Compound & Symmetry & Case & Functional & Remark & Volume [Å³/atom] & experiment \\
\hline
rhombohedral Sc$_{4}$Ni$_{2}$RhZn & R$\bar{3}$m & - & r²SCAN & - & 16.6 & - \\
rhombohedral Sr$_{7}$Zr(BO$_{3}$)$_{6}$ & R$\bar{3}$ & - & r²SCAN & - & 13.3 & - \\
tetragonal CaAuAl$_{3}$ & I4mm & - & r²SCAN & - & 20.1 & - \\
orthorhombic Ca$_{2}$Au$_{5}$Ga$_{3}$ & Cmc2$_{1}$ & - & r²SCAN & - & 19.7 & - \\
hexagonal LaIrP & P6$_{3}$/mmc & - & WC & - & 20.3 & - \\
RbSr3Cu11CoO16 & Cm & - & HSE06 & - & 14.2 & - \\
Co$_{2}$Fe$_{0.25}$Zr$_{0.75}$Al & Fm$\bar{3}$m & random solid solution & r²SCAN & - & 13.2 & - \\
orthorhombic NaCuO$_{2}$ (sodium cuprate(III)) & Pnma & - & r2SCAN+U & - & 11.2 & NaCuO2 (C2/m): volume = 11.45 Å³/atom (diffraction) \\
Cu3Au-type TiIr$_{3}$ & - & - & r2SCAN-L & - & 14.5 & volume = 14.36 Å³/atom (diffraction) \\
orthorhombic GaMoTe$_{2}$ & Cmmm & - & r2SCAN+rVV10 & - & 26.6 & - \\
orthorhombic CsRbAgBi & Ama2 & - & PBEsol & - & 40.4 & - \\
monoclinic Ta$_{3}$Mo$_{3}$C$_{4}$N$_{2}$ & P2 & - & PET-OMAD-S (machine-learned potential) & - & 10.5 & - \\
monoclinic ordered Mg$_{0.25}$Cd$_{0.25}$Zn$_{0.5}$Te & Cm & - & optPBE-vdW & - & 32.7 & - \\
LiCN & Pnma & - & PBEsol & - & 17.4 & volume = 17.69 Å³/atom (diffraction) \\
CuScO2 & C2/m & - & LDA & - & 12.1 & CuScO2 (P63/mmc): volume = 12.74 Å³/atom (290 K, diffraction) \\
Ti2Pd9Bi & P4/mmm & - & r²SCAN & - & 15.6 & - \\
trigonal Ti$_{3}$SeTe$_{5}$ & P3m1 & - & r2SCAN+D3(BJ) & - & 26.2 & - \\
monoclinic C$_{16}$H$_{10}$ClN$_{3}$O$_{2}$Zn & P2$_{1}$/m & - & r2SCAN+rVV10 & - & 9.9 & - \\
orthorhombic Mg$_{5}$ZrPd$_{3}$Zn$_{3}$ & Imm2 & - & PBEsol & - & 16.7 & - \\
orthorhombic ordered Cs$_{0.5}$Rb$_{0.5}$LiZnO$_{2}$ & C222 & - & r2SCAN+D3(BJ)-ATM & - & 14.4 & - \\
monoclinic La$_{3}$Pd$_{2}$Sn$_{4}$ & C2/m & - & r²SCAN & - & 27.4 & - \\
hexagonal Y$_{3}$NiZn$_{3}$Ge$_{2}$ & P$\bar{6}$2m & - & r²SCAN & - & 18.9 & - \\
hexagonal BaCu$_{2}$Au$_{3}$ & P6/mmm & - & r²SCAN & - & 20.0 & - \\
rhombohedral SnS$_{2}$ (tin disulfide) & R$\bar{3}$m & ε$_{biax}$ = -0.8% in the (0001) plane & rev-vdW-DF2 & - & 23.1 & - \\
rhombohedral CsY$_{3}$Hf$_{2}$Zr$_{2}$N$_{8}$ & R$\bar{3}$m & - & r2SCAN+rVV10 & - & 14.0 & - \\
triclinic C$_{13}$H$_{12}$Cl$_{2}$N$_{2}$OZn & P$\bar{1}$ & - & r2SCAN+D3(BJ) & doubtful: the cell isn't fully relaxed & 11.1 & volume = 11.85 Å³/atom (293 K, diffraction) \\
cubic Li$_{2}$CuSn & F$\bar{4}$3m & - & r2SCAN+rVV10 & - & 15.1 & volume = 15.49 Å³/atom (diffraction) \\
SrCaCuO2I2 & Cmcm & - & r2SCAN+U+rVV10 & - & 22.1 & - \\
WSiO5 & C2/c & - & HSE06 & - & 12.7 & - \\
orthorhombic Mg$_{3}$Te$_{2}$Se & Immm & - & PBEsol & - & 23.9 & - \\
HfMoSi2C4 & P3m1 & -2% biaxial strain in the (0001) plane & SevenNet-l3i5 (machine-learned potential) & - & 12.4 & - \\
BaSiCl6 & Fm-3m & - & PBEsol & - & 35.2 & - \\